First-principles data

compound  space group  case  experiment  method  remark  net moment [μB per atom]
MnSrKCl$_{5}$  C2/c, monoclinic  -  -  r2SCAN+U+rVV10  -  0.6
MnLaBaTe$_{4}$  P2$_{1}$/m, monoclinic  -  -  r2SCAN+rVV10  -  0.0
V$_{2}$Te$_{2}$O$_{9}$  Fdd2, orthorhombic  -  -  r²SCAN  -  0.0
ordered Mg$_{0.75}$Zn$_{0.25}$Te  I-42m, tetragonal  -  -  HSE06  -  0.0
GaAlTe2  C2/c  -  -  r²SCAN  -  0.0
Bi$_{3}$Ni$_{2}$  R-3c, rhombohedral  -  -  r2SCAN+rVV10  -  0.0
Fe2Co2Al  R-3m  -  -  HSE03  -  1.8
inverse Heusler CoMn$_{2}$Ge  F-43m, cubic  -1.5% biaxial strain in the (001) plane  unstrained CoMn2Ge (F-43m): saturation moment per atom 0.7475 μB (polycrystal, 5 K, SQUID)  r²SCAN  doubtful: the run may have ended in a false, metastable or unconverged electronic or spin state  2.2
germanium selenide  P-3m1, trigonal  -  -  r2SCAN+D4  -  0.0
CsCl-type MgRh  Pm-3m  -  -  r²SCAN  -  0.0
SnRhCuS$_{4}$  P4$_{1}$22, tetragonal  -  -  r2SCAN+rVV10  -  0.0
Pt$_{2}$Rh$_{3}$Fe$_{4}$  C2/m, monoclinic  -  -  r²SCAN  -  1.8